Simulation summary

According to HSE06 hybrid DFT, BaFe<sub>2</sub>PAs in I4mm (+0.75% [100] uniaxial strain) has a calculated energy band gap of 0.00 eV.
At the PBE0 level, W on Hf's site next to a vacancy of Zr in HfZrO4 in Pc (an ordered alloy) (remark: the host may rearrange around W_Hf–v_Zr(+1); the host may rearrange around v_Zr(-1); v_Zr can rearrange into a lower defect; a level of W_Hf–v_Zr may be missing) shows a binding energy of the complex ((W<sub>Hf</sub>-V<sub>Zr</sub>)<sup>1+</sup> from W<sub>Hf</sub><sup>2+</sup> + V<sub>Zr</sub><sup>1-</sup>, > 0 is attractive) of 0.93 eV.
According to HSE06 hybrid DFT, Ge2PoO6 in P-31m has a calculated E<sub>g</sub> (direct) of 4.16 eV, a calculated E<sub>g</sub>^SOC of 2.53 eV and a calculated lowest direct bandgap including spin-orbit interaction of 2.66 eV.
At the r2SCAN meta-GGA level, Ca<sub>3</sub>Pd<sub>12</sub>Bi in P4/mmm shows a Pd–Bi nearest-neighbor distance of 2.86 Å, a minimum Pd–Pd interatomic distance of 2.86 Å and a Ca–Pd nearest-neighbor distance of 2.87 Å.
As measured, TbVO4 (I41/amd) has a bulk modulus of 122 GPa (zircon, powder, 300 K, high-pressure synchrotron XRD). According to r2SCAN meta-GGA, zircon TbVO<sub>4</sub> has a bulk modulus B<sub>0</sub> of 143 GPa.
According to r2SCAN meta-GGA, the (0001) surface of aphthitalite (K<sub>1.5</sub>Na<sub>0.5</sub>SO<sub>4</sub>) (terminated by half a layer of K, with O beneath) has an E<sub>surf</sub> of 0.38 J/m².
At the r2SCAN meta-GGA level, LaTa2Fe9 in R-3m shows an elastic modulus c<sub>11</sub> of 258 GPa, an elastic modulus c<sub>12</sub> of 100 GPa, an elastic modulus c<sub>13</sub> of 86.8 GPa, an elastic modulus c<sub>33</sub> of 273 GPa, an elastic modulus c<sub>44</sub> of 80.6 GPa and an elastic modulus c<sub>14</sub> of 9.8 GPa.
According to r2SCAN meta-GGA, Ba2SmSbO6 in Fm-3m (remark: has imaginary modes) has a softest phonon mode frequency (negative if unstable) of -75 1/cm and a largest phonon frequency in the Brillouin zone of 764 1/cm.
According to r2SCAN meta-GGA, Ce<sub>6</sub>Os<sub>2</sub>Pb in C2/m has a Fermi-level DOS including spin-orbit effects of 1.77 per eV per atom.
At the r2SCAN meta-GGA level, Co<sub>2</sub>Mo<sub>5</sub>N<sub>8</sub> in P2/c shows a highest magnetic moment on any atom of 2.26 μB, a μ<sub>0M</sub> of 0.00 T, an abs((N_↑ − N_↓)/(N_↑ + N_↓)) at E<sub>F</sub> of 0.00 % and an energy by which FM order is favored over the best competing order of -67 meV per magnetic atom.
At the r2SCAN+rVV10 level, Co(0001) bonded to Ru-terminated RuSi(111) (remark: this method failed its lab check) shows a work of interfacial separation per unit area of 3.58 J/m², a work of adhesion (capped at twice the metal surface energy) of 3.58 J/m² and an angle of contact of 66 °.
According to r2SCAN+rVV10, amorphous Si<sub>58</sub>H<sub>17</sub>N<sub>15</sub>O<sub>10</sub> (2.235 g/cm3) (remark: a learned potential made the glass; this method failed its lab check; its conductivities tend to be low) has an Allen–Feldman thermal conductivity κ<sub>AF</sub> at T = 600 K of 0.695 W/mK.
At the r2SCAN meta-GGA level, ordered Hf<sub>3</sub>In<sub>0.75</sub>Al<sub>0.25</sub> in P4/mmm shows an occupation n_3p per Al atom of 2.4 and a centroid of the occupied Al 3p PDOS (E<sub>F</sub> = 0) of -2.64 eV.
According to r2SCAN meta-GGA, the (010) Zr<sub>2</sub>Ti<sub>3</sub>RuN<sub>6</sub> surface in C2/m (film 9.2 angstroms in thickness) has a mean distance to the closest neighbouring atom of 2.088 Å, a film thickness (nucleus to nucleus) of 7.618 Å and a minimum interatomic distance of 1.973 Å.
According to r2SCAN + SOC, Cr4SiSe8 in F-43m has a magnetocrystalline anisotropy K of -0.019 MJ/m³ and a magnetic anisotropy ΔE of -0.0083 meV per magnetic atom.
At the r2SCAN+rVV10 level, Fm-3m BaO(100) on Pnma Sr2Sn(001) shows an interface separation energy of 0.568 J/m², a shortest nearest-neighbor distance across the interface of 2.53 Å and a dipole-induced potential shift at the interface of -1.93 eV.
According to r2SCAN + SOC, negative charge carriers (e⁻) in Sr<sub>7</sub>Hf(BO<sub>3</sub>)<sub>6</sub> in R-3 has a peak relaxation-time-normalized power factor at room temperature of 3.1 ×10¹⁰ W/(m K² s), a peak relaxation-time-normalized power factor at 600 K of 6.7 ×10¹⁰ W/(m K² s) and a peak relaxation-time-normalized power factor at 900 K of 8.5 ×10¹⁰ W/(m K² s).
Measurements on Sb2S3 (Pnma) find a thermal conductivity of 1.3 W/(m K) (300 K). According to r2SCAN+rVV10, stibnite Sb<sub>2</sub>S<sub>3</sub> (for T = 300 K) has a lattice thermal conductivity along the a axis of 0.57 W/mK, a lattice contribution to the b-axis thermal conductivity of 2.6 W/mK and a lattice thermal conductivity κ<sub>l</sub> in the c direction of 0.87 W/mK.
At the r2SCAN+rVV10 level, RaIn2Po4 in I422 shows a V<sub>zz</sub> at the Ra nucleus of 3.81 ×10²¹ V/m², an electric field gradient asymmetry η at the radium nucleus of 0.00, a V<sub>zz</sub> at the In nucleus of 0.73 ×10²¹ V/m², an electric field gradient asymmetry η at the indium nucleus of 0.46, an In quadrupolar coupling constant C<sub>Q</sub> (absolute value) of 13.7 MHz and a max. NQR freq. (In) of 2.25 MHz.
According to r2SCAN meta-GGA, Ni<sub>2</sub>Te<sub>3</sub> in R-3c has an absorption cross section per unit volume of a small sphere in water from 400 to 700 nm of 19 μm²/μm³ and an absorption cross section per unit volume of a small sphere in water from 700 to 1350 nm of 4.8 μm²/μm³.
According to r2SCAN meta-GGA, Ca<sub>3</sub>CoO<sub>4</sub> in I-43m (remark: the magnetic order is undecided) has a net magnetization of 0.38 Bohr magnetons per atom.
At the PET-MAD-S 1.6 (machine-learned potential) level, RaSrSTe in R3m shows a c<sub>44</sub> of 26.54 GPa, a ν<sub>H</sub> of 0.299, a longitudinal sound speed in the polycrystalline material of 3.408 km/s, a speed of sound (shear waves, polycrystal) of 1.825 km/s and a Debye temperature derived from elastic moduli of 182.9 K.
According to r2SCAN meta-GGA, Au4InSnSb2 in I4/mmm has a V<sub>zz</sub> at the Sb nucleus of 4.34 ×10²¹ V/m², an electric field gradient asymmetry η at the antimony nucleus of 0.00, a Sb quadrupolar coupling constant C<sub>Q</sub> (absolute value) of 57.0 MHz and a max. NQR freq. (Sb) of 17.1 MHz.
According to DFT (PBEsol), Cu<sub>2</sub>O<sub>3</sub> in Fdd2 has a calculated smallest direct gap of 0.154 eV.
According to r2SCAN+U+rVV10, RbCuFe<sub>2</sub>Cl<sub>8</sub> in C2/m has a ΔE<sub>hull</sub> of 62 meV per atom and a density of 2.85 g cm⁻³.
At the r2SCAN meta-GGA level, YAgAuSi<sub>2</sub> in I-4m2 shows a free-carrier plasma frequency of 4.60 eV, a root-mean-square Fermi velocity of 8.73 ×10⁵ m/s, a λ × ρ<sub>0</sub> of 20.7 ×10⁻¹⁶ Ω m², a minimum plasma frequency of 4.34 eV, a ħω_p (max) of 4.73 eV and a resistivity–mean free path product along the best axis of 20.6 ×10⁻¹⁶ Ω m².
At the r2SCAN meta-GGA level, ordered CuIn<sub>0.5</sub>Al<sub>0.5</sub>STe<sub>0.5</sub>Se<sub>0.5</sub> in P1 (1:1 superlattice) shows a calculated energy band gap of 0.92 eV.
At the r2SCAN meta-GGA level, TiCu<sub>5</sub>Ga<sub>2</sub> in P4/mmm shows an interband imaginary permittivity ε″ at 3 eV of 24 and an interband imaginary permittivity ε″ at 5 eV of 7.5.
According to r2SCAN+U, CuHgMn2O6 in C2/m has a lowest zone-center optical phonon frequency of 67 1/cm.
Experiment gives unstrained YPtSb (F-43m) a volume of 23.05 Å³/atom (diffraction). According to DFT (PBEsol), half-Heusler YPtSb (-2.25% [111] uniaxial strain) has an average volume per atom of 22.9 Å³/atom.
At the r2SCAN with HSE06 band edges level, Mg on Pr's site in NaPr(SeO4)2 in P-1 (in equilibrium with the phases into which the crystal would decompose) shows a defect formation energy at the valence band maximum (q = +1) of 2.52 eV, a defect formation energy at the valence band maximum (q = 0) of 3.60 eV and a defect formation energy at the valence band maximum (q = -1) of 4.31 eV.
According to r2SCAN meta-GGA, 6H-Ba<sub>3</sub>SrTa<sub>2</sub>O<sub>9</sub> has a formation energy per atom of -3.27 eV per atom.